Y6SeO12 (R-3), N on O's site, site 18f at 0.04 0.18 0.89 by r2SCAN with HSE06 band edges → unpaired electron number in the q = +1 state 2, unpaired electron number in the q = 0 state 1, unpaired electron number in the q = -1 state 0.00
FeRh4Zn3 (Pmmm) by r2SCAN → ⟨q_Bader⟩(Fe) 0.75 e, ⟨q_Bader⟩(Rh) -0.52 e, ⟨q_Bader⟩(Zn) 0.45 e
Ba3Sc4O9 (R-3m) by r2SCAN → shear modulus 67.8 GPa, Young's modulus E 174 GPa, Poisson's ratio σ 0.28, crystallographic density D_x 5.30 g/cc, modulus of hydrostatic compression 131 GPa, universal anisotropic index 0.82
BaSe3 (P-421m), at 0.5 GPa by PBEsol → minimum optical phonon frequency ω_min at the Γ point (imaginary modes negative) 60.35 1/cm, lattice thermal conductivity (κ_xx + κ_yy + κ_zz)/3 at 300 K 1.278 W/(m·K), κ_L perpendicular to c at 300 K 1.268 W/(m·K), lattice thermal conductivity in the c direction at 300 K 1.299 W/(m·K), isotopically pure lattice thermal conductivity κ_pure at 300 K, averaged over x, y and z 1.287 W/(m·K) [experiment: BaSe3 (P-421m) at ambient pressure: thermal conductivity 1.07 W/(m K) (polycrystal, 295 K, total thermal conductivity of a semiconductor)]
Sc5Ge2 (C2/c) by r2SCAN → net magnetization 0.00 Bohr magnetons per atom
Bi2SnTe4 (R-3m) by vdW-DF-cx → crystallographic density D_x 7.48 g/cc, energy above the lowest-energy combination of other phases 0 meV/atom [experiment: density 7.49 g/cm³ (trigonal, calculated from lattice parameters)]
Cs2PbBr4 (C2/m), -2% biaxial strain in the (010) plane by PBEsol → minimum optical phonon frequency ω_min at the Γ point (imaginary modes negative) 36.13 1/cm, one-third of the trace of the high-frequency dielectric tensor 3.820, polarization-averaged long-wavelength refractive index 1.954
Mn2GaN (C2/m) by r2SCAN → shortest Mn–N distance 2.00 Å, shortest Mn–Ga distance 2.70 Å
BaPdAgGa (R3m) by HSE06 → calculated bandgap energy 0.00 eV
La4Os6O19 (I23) by r2SCAN → bulk modulus K 144 GPa
Mg2CdSb2 (P4_2/nmc) by r2SCAN+rVV10 → shear modulus 18 GPa, Young's modulus E 47 GPa
Na2InSnCl5 (Cmc21) by r2SCAN+rVV10 → convex hull distance ΔE_hull 104 meV/atom, crystal binding energy relative to isolated atoms 3.16 eV/atom, crystallographic density D_x 3.05 g/cc, formation energy with SOC -1.498 eV/atom
HfSc3Ir2 (Fmm2), on the lattice of HfSc3Co2 by PBEsol → minimum optical phonon frequency ω_min at the Γ point (imaginary modes negative) 83.48 1/cm
GdTc2P2 (I4/mmm) by r2SCAN → formation energy -0.98 eV/atom
β-Si3N4 (P6_3/m), complex formed by a silicon monovacancy and substitutional hafnium on the silicon site by HSE06 (remark: Hf_Si–v_Si(0) can rearrange into a lower defect; the host may rearrange around Hf_Si–v_Si(0); Hf_Si–v_Si can rearrange into a lower defect; shallow levels aren't counted) → highest stable q 0 e
Mg2CoIr5B2 (P4/mbm) by r2SCAN → bulk modulus K 236 GPa
V2FeAl (I4/mmm) by r2SCAN → Fe magnetic moment 2.46 μB
(100)-oriented Sn2S3 surface (P2_1/m), terminated by S (out of SnS), with Sn beneath, from the bulk band edges by r2SCAN+rVV10 → CBM depth below vacuum 5.47 eV [experiment: Sn2S3 (Pnma): surface electron affinity 3.56 eV (single crystal, 300 K, XPS and IPES)]
fluorite-type CoSi2 (Fm-3m), Pd substituting for Si, 1 in 32 by r2SCAN → lattice parameter a 5.330 Å, mean dopant–neighbour distance over the 4 closest atoms 2.385 Å, relative change in volume per atom 0.877 %
Nb2V3Fe (R-3m), -1.5% biaxial strain in the (0001) plane by r2SCAN → minimum optical phonon frequency ω_min at the Γ point (imaginary modes negative) 154.6 1/cm
Na3ReF8 (I4/mmm) by r2SCAN → mean Re spin magnetic moment including the spin polarization it induces 2 μB
LiFeHP2O7 (P-1) by r2SCAN+U → convex hull distance ΔE_hull 16 meV/atom, crystallographic density D_x 3.13 g/cc
In3Ga4Sb4As3 (R3m), +2.4% biaxial strain in the (0001) plane by r2SCAN → ε_zz (z normal to the (0001) plane) -1.170 %
Au4SnSiS6 (Cm) by HISS (remark: doubtful: it relaxed to a cell whose proportions differ from the given one's by over 8%) → calculated smallest valence-to-conduction band gap at the same k-point 2.812 eV, hole effective mass (harmonic mean over directions) 0.798 m_e